Measured properties

CeRhSb (orthorhombic epsilon-TiNiSi type, Pnma, Z = 4, 300 K, Pnma setting, powder XRD) by measurement -> unit cell volume 268.5 Å³
NbSe2Br2 (P-1, 10 atoms per cell, diffraction) by measurement -> unit cell volume 260.8 Å³
H6C6SO2 (P21/c, Z = 4, 100 K, diffraction) by measurement -> unit cell volume 621 Å³
BH4N (Pbcm, Z = 12, 180 K, diffraction) by measurement -> unit cell volume 597.5 Å³